Simulation summary

Calculations on orthorhombic ordered AlP0.8As0.2 (space group Imm2, No. 44) with GFN1-xTB (tight binding) yield a lowest zone-centre optic mode frequency (negative when imaginary) of 74.97 cm^-1.

With r²SCAN, we obtain for tetragonal Ga6ScY (space group P4/mmm, No. 123) an unscreened Drude plasma energy of 6.73 eV, a lowest bulk plasmon energy of 14.39 eV, a −ε′/ε″ (633 nm) of 0.33, a percentage of solar radiation absorbed by an opaque slab of 29 %, a visible light transmission (VLT) through a 10 nm film of 11 % and a spectral extent of optical hyperbolicity of 0.00 eV.

Calculations on trigonal BrI6Nb3Se (space group P3m1, No. 156) with r²SCAN+rVV10 yield an electron effective mass mn* (density of states) of 1.3 m_0, an effective density of states for electrons at T = 300 K of 3.5e+19 per cm³, a spacing of the two lowest CBs of 0.87 eV, an effective hole mass of 4.8 m_0, a hole DOS mass mdh of 7.6 m_0 and an effective valence band density of states (300 K) of 5.2e+20 per cm³.

Calculations on MnRh4 (space group I4/m) with PBEsol (remark: not the ground state) yield a lowest zone-centre optic mode frequency (negative when imaginary) of 155.9 cm^-1.

Calculations on Tb2Al (space group Pnma) with r²SCAN yield an ε2^inter(0.5 eV) of 51, an ε2^inter(0.75 eV) of 41, an ε2^inter(1 eV) of 35, an ε2^inter(1.25 eV) of 32, an ε2^inter(1.5 eV) of 25 and an ε2^inter(2 eV) of 19.

Calculations on a nitrogen interstitial (N_{i}) in c-boron nitride with r²SCAN with HSE06 band edges yield a zero-phonon line for electron capture in charge state 0 of 1.98 eV, a lattice relaxation energy for electron capture by the 0 charge state of 0.65 eV, a mean energy of the phonons coupled to electron capture by a center of charge 0 of 151 meV, a lower bound to the Huang-Rhys S factor for electron capture at a centre in charge state 0 of 4.3, a classical barrier height Eb for radiationless electron capture at defect charge 0 of 0.69 eV and a peak emission energy Eem for electron capture at charge 0 (if radiative) of 1.33 eV.

Calculations on orthorhombic CS2 (carbon disulphide) (space group Pbcn, No. 60) with HSE06+D3 (remark: doubtful) yield an electron effective mass m* of 1.52 m_0.

With SCAN+rVV10, we obtain for cubic AlCo2V (space group Fm-3m, No. 225) a ΔEf of -0.55 eV per atom.

With r²SCAN+U, we obtain for U2NpO6 (space group P-3m1) an effective valence band density of states (300 K) of 1.4e+20 per cm³, an E(VB) − E(VB−1) in the spin channel of the valence-band maximum of 0.18 eV and an energy separation between the spin-up and spin-down valence-band maxima of 2.66 eV.

With PBEsol, we obtain for a (100) thin film of GeNi5 (≈11 Å thick, Ni → Co substitution at the outermost Ni sites) a theoretical band gap of 0.00 eV.

With RS-DDH, we obtain for rhombohedral ordered Ba0.5Sr0.5MnF6 (space group R-3m, No. 166) a largest atomic spin magnetic moment of 2.689 Bohr magnetons.

With r²SCAN, we obtain for the (100) surface plane of monoclinic ordered BeSnAs0.5P1.5 (space group C2, No. 5) (top layer a half layer of AsP, then BeSn, from the bulk band edges) a surface ionization potential (IP) of 5.37 eV.

Calculations on monoclinic BiSc4Te4 (space group C2/m, No. 12) with r²SCAN yield a mean density of states in a window of roughly ±0.2 eV centred on EF of 0.368 states/eV per atom.

With r²SCAN, we obtain for orthorhombic In5Pt2Y (space group Immm, No. 71) (remark: metallic, and in good metals electrons carry most of the heat) a B/G ratio of 3.00, a speed of sound (longitudinal) of 3.74 km/s, a vt of 1.80 km/s, an average acoustic velocity of 2.02 km/s, a Debye characteristic temperature of 214 K and a κph,min of 0.52 W/m·K.

Calculations on rhombohedral Se2Te (space group R-3m, No. 166) with r²SCAN+rVV10 yield a valence-band separation Ev1 − Ev2 of 1.11 eV.

Calculations on monoclinic CuSe4Ti2 (space group C2/m, No. 12) with r²SCAN yield a C11 of 109 GPa, a C12 of 47.1 GPa, a C13 of 40.3 GPa, a C22 of 131 GPa, a C23 of 31.3 GPa and a C33 of 122 GPa.

With r²SCAN, we obtain for rhombohedral BaCd2Ge2Li2 (space group R-3m, No. 166) a C11 of 100 GPa, a C12 of 24.7 GPa, a C13 of 14.1 GPa, a C33 of 70.2 GPa, a C44 of 22.8 GPa and a C14 of 9.9 GPa.

With r²SCAN shifted to the HSE06 gap, we obtain for tetragonal CrGaV (space group I4mm, No. 107) an ordinary index no at 589 nm (E ⊥ c) of 6.12 and an index of refraction for c-polarized light (589 nm) of 5.39.

Calculations on MnFe3 (space group P-6m2) with r²SCAN yield a net magnetization of 2.76 T and a spin polarization at EF of -64 %.

Calculations on triclinic I6K2MnTl (space group P1, No. 1) with HSE06 yield a theoretical minimum direct band gap of 0.41 eV.

With rVV10+U, we obtain for orthorhombic CoHO3Sr2 (space group Immm, No. 71) a mean density of states in a window of roughly ±0.2 eV centred on EF of 0.103 states/eV per atom, a spin polarisation of the electronic states near the Fermi level of 100 % and a largest atomic spin magnetic moment of 2.173 Bohr magnetons.

With PBEsol, we obtain for a (001) thin film of AuHf2Pt (around 13 Å in thickness, indices relative to the ordered structure's axes, outermost Hf exchanged for Zr) a mean density of states in a window of roughly ±0.2 eV centred on EF of 0.755 states/eV per atom.

Calculations on monoclinic C2H4N2O2 (space group P21/c, No. 14) with r²SCAN+rVV10 yield a volume of 8.7 Å3/atom. Measurements on it find a volume of 9.66 Å³/atom (293 K, diffraction).

With r²SCAN+rVV10, we obtain for monoclinic BrClCu2IK (space group P21/m, No. 11) a Cu–Cl nearest-neighbor distance of 2.37 Å, a Cu–Br nearest-neighbor distance of 2.48 Å, a Cu–I nearest-neighbor distance of 2.66 Å and a K–Cl nearest-neighbor distance of 3.14 Å.

With r²SCAN0, we obtain for LiAlH4 (space group P21/c) a magnetic moment per atom of 0.00 μB/atom.

Calculations on rhombohedral Pt3Ru4 (space group R-3m, No. 166) with the RPA on formation and cohesion (on r²SCAN's orbitals) yield a ΔEf^RPA of 0.03 eV per atom and an E_coh (RPA) of 6.12 eV per atom.

Calculations on rhombohedral Ca2Ga2SrZn2 (space group R-3m, No. 166) with r²SCAN yield a Zn–Ga nearest-neighbor distance of 2.62 Å, a Ca–Ga nearest-neighbor distance of 3.01 Å and a Sr–Zn nearest-neighbor distance of 3.43 Å.

Calculations on cubic NiSi2 (nickel disilicide) (space group Fm-3m, No. 225) (ε_biax = +2.25% in the (110) plane) with MACE-MPA-0 (machine-learned potential) yield a total energy per atom referenced to zero strain of 8.554 meV per atom and an average of the two in-plane principal stresses (tension taken as positive) of 4.345 GPa.

Calculations on trigonal Fe2Te (space group P-3m1, No. 164) with r²SCAN+rVV10 yield a d ln μ/d ln V of the magnetic moment μ of 0.22 and a B of 37.0 GPa.

With HSE06, we obtain for rhombohedral H8K2SrZn2 (space group R-3m, No. 166) a theoretical minimum direct band gap of 5.16 eV and a theoretical band gap with SOC of 4.94 eV.

With r²SCAN+U, we obtain for Cr2ReO6 (space group P42/mnm) (at 300 K) a frequency ω at which the normalized cumulative κL reaches 50% of 81 cm^-1 and a frequency ω at which the normalized cumulative κL reaches 90% of 204 cm^-1.

Calculations on tetragonal ordered Mg0.2Zn0.8O (space group I4/m, No. 87) with PBEsol yield a C33 of 258.1 GPa, a C44 of 95.29 GPa, a Poisson's ratio (Hill) of 0.312, an aggregate compressional wave velocity VP of 6.710 km/s, a transverse wave speed cT in a polycrystalline solid of 3.508 km/s and a Debye temperature ΘD from the average sound velocity of 549.1 K.